Computed values

When Li4Be4AsP3 (Imm2) is calculated with r2SCAN meta-GGA, the lowest optical phonon at the zone centre (negative if imaginary) is 98.34 cm⁻¹.
When the V_O defect in β-TaON (P2_1/c, monoclinic) is calculated with HSE06 hybrid DFT (remark: further charges may be stable), the emission width at 300 K (hole capture at charge +1) is 0.51 eV.
We ran r²SCAN+rVV10 on Cs2HgPdCl6 (I4/mmm, tetragonal) and found that its rms displacement along one axis at 298 K (Cs) is 0.171 Å, its rms displacement along one axis at 298 K (Hg) is 0.130 Å, its rms displacement along one axis at 298 K (Pd) is 0.115 Å and its rms displacement along one axis at 298 K (Cl) is 0.173 Å.
When Sr8PtAu2 (C2/m, monoclinic) is calculated with r2SCAN meta-GGA, the states at the Fermi level is 0.67 per eV per atom.
When Ti2IrAu (P4/mmm, tetragonal) is calculated with r2SCAN meta-GGA (remark: metallic, and in good metals electrons carry most of the heat), the bulk over shear modulus is 2.77, the longitudinal sound speed is 4.66 km/s, the transverse sound speed is 2.30 km/s, the mean sound speed is 2.58 km/s, the Debye temperature is 306 K and the minimum lattice thermal conductivity is 0.81 W/(m K).
When negative charge carriers (e⁻) in CaNbO2N (Pmc2_1, orthorhombic) is calculated with HSE06+SOC, the highest power factor over relaxation time (300 K) is 19 ×10¹⁰ W/(m K² s), the highest power factor over relaxation time (600 K) is 44 ×10¹⁰ W/(m K² s) and the highest power factor over relaxation time (900 K) is 63 ×10¹⁰ W/(m K² s).
When the Cu_i defect in HoCuS2 (Pnma, orthorhombic) (defect formation energy minimized over growth conditions) is calculated with r²SCAN with HSE06 band edges (remark: further charges may be stable), the formation energy with Fermi level in mid gap is 0.66 eV.
We ran r2SCAN meta-GGA on WO3 (Pbcn) and found that its hole mass (along c) is 1.7 m_e, its hole mass (along a) is 4.3 m_e and its hole mass (along b) is 4.7 m_e.
When the (110) surface of Ag2PbBr4 (C2/m) (12.7 Å film) is calculated with HISS, the computed smallest direct gap is 3.939 eV.
When NbGa2 (Cmmm) is calculated with r2SCAN meta-GGA, the bulk modulus is 139 GPa.
When CaTe3O8 (C2/c) is calculated with r2SCAN meta-GGA, the electronic permittivity by r2SCAN is 4.49.
We ran r²SCAN+SOC on ThRh2B2C (I4/mmm) (remark: The undoped crystal's own electrons and holes change the coefficient by 10 μV/K or more up to 10²¹ per cm³ at 300 K, up to 10²¹ at 600 K and up to 10²¹ at 900 K, and the second set's often at heavier doping and lower temperature too. Those values, of which some even have their sign reversed, hang on the overlap, and on giving electrons and holes the same relaxation time. r2SCAN can close a real gap) and found that its undoped Seebeck coefficient (300 K) is 1 μV/K, its undoped Seebeck coefficient (600 K) is -1 μV/K and its undoped Seebeck coefficient (900 K) is -3 μV/K.
When Tl3PdF6 (I4/m, tetragonal) is calculated with r2SCAN meta-GGA, the net moment is 0.00 μB per atom.
We ran r2SCAN meta-GGA on CaGe(PO4)2 (C2/m, monoclinic) and found that its volume is 11.5 Å³ per atom. In the lab, CaGe(PO4)2 (C2/c) shows a volume of 11.48 Å³/atom (293 K, diffraction).
When hexagonal Bi2Ge2Te5 (P-3m1, trigonal) is calculated with r²SCAN+rVV10, the electrons per atom (filled shells, Bi 6s) is 2.0, the band centre from the valence band top (filled shells, Bi 6s) is -10.99 eV, the electrons per atom (filled shells, Bi 6p) is 2.6, the electrons per atom (filled shells, Ge 4s) is 1.9, the band centre from the valence band top (filled shells, Ge 4s) is -7.25 eV and the electrons per atom (filled shells, Ge 4p) is 2.1.
We ran HSE06 hybrid DFT on CsNaLa2Th5Sb8 (P-3m1, trigonal) and found that its computed band gap is 0.00 eV.
We ran r²SCAN+rVV10 on C16H15CdClN2O2S (P-1, triclinic) and found that its bulk over shear modulus is 2.49, its longitudinal sound speed is 3.38 km/s, its transverse sound speed is 1.73 km/s, its mean sound speed is 1.94 km/s, its Debye temperature is 261 K and its minimum lattice thermal conductivity is 0.78 W/(m K).
We ran r2SCAN meta-GGA on BaMg2Si2O7 (C2/c, monoclinic) (at T = 300 K) and found that its frequency below which heat is carried in 100 nm grains (90%) is 362 cm-1.
We ran r2SCAN meta-GGA on InP(110) covered by VH2 and found that its interface energy is 1.12 J/m².
We ran HSE06+D3(BJ) on SeOCl2 (P2_1/m, monoclinic) (under an applied pressure of 0.5 GPa) and found that its computed band gap is 3.91 eV.
We ran r²SCAN+rVV10 on BiInTe2 (R-3m, rhombohedral) and found that its bulk over shear modulus is 1.49, its longitudinal sound speed is 3.10 km/s, its transverse sound speed is 1.85 km/s, its mean sound speed is 2.04 km/s, its Debye temperature is 190 K and its minimum lattice thermal conductivity is 0.37 W/(m K).
When PrI2Cl (Cmcm, orthorhombic) is calculated with r²SCAN+rVV10 (remark: 4f levels left out), the computed layer band gap is 3.19 eV.
When C28H20CuN6O8S2 (P-1, triclinic) is calculated with r²SCAN+rVV10, the site moments (Cu) is 0.65 μB.
We ran HSE06 hybrid DFT on Cs2USeBr5 (I4mm, tetragonal) and found that its sizes of the largest moments within atomic spheres (U) is 1.24 μB and its sizes of the largest moments within atomic spheres (Se) is 0.14 μB.
We ran r2SCAN meta-GGA on Na3Mn2HfS6 (C2/m, monoclinic) and found that its energy of formation is -1.40 eV per atom.
When NaAu2PSe4 (I222, orthorhombic) is calculated with r²SCAN+rVV10, the hole density of states mass is 0.74 m_e, the effective density of valence states at 300 K is 1.6e+19 per cm³ and the distance to the next valence band is 0.31 eV.
When La3LuCu4O4 (I4mm, tetragonal) is calculated with r2SCAN meta-GGA, the density is 6.679 g/cm³, the mean distance to the nearest neighbour is 2.421 Å, the lattice constant a is 5.499 Å, the lattice constant c is 14.96 Å and the mean distance from the Cu site to its 5 nearest neighbours is 2.848 Å.
We ran r²SCAN+U on Ba3MgMo2O9 (C2, monoclinic) (remark: Some of its fitted couplings may be false, so none of these values can be relied on) and found that its mean spins with what they induce (Mo) is 1 μB.
We ran r2SCAN meta-GGA on MgTa2O6 (P321) (remark: signs depend on the cell's orientation) and found that its electrons' part of the Pockels coefficient (r41) is 0.00 pm/V and its electrons' part of the Pockels coefficient (r11) is 0.08 pm/V.
We ran r²SCAN+U on BiCuCr2O8 (I-4m2) and found that its density is 5.38 g/cm³.
When Zr9Nb4O3 (P63/mmc) is calculated with r2SCAN meta-GGA, the interband ε2 (3 eV) is 17 and the interband ε2 (5 eV) is 9.9.
We ran PBEsol+SOC on MgMn2SSe2 (Imm2, orthorhombic) (remark: not the ground state) and found that its net moment is 1.67 μB per atom.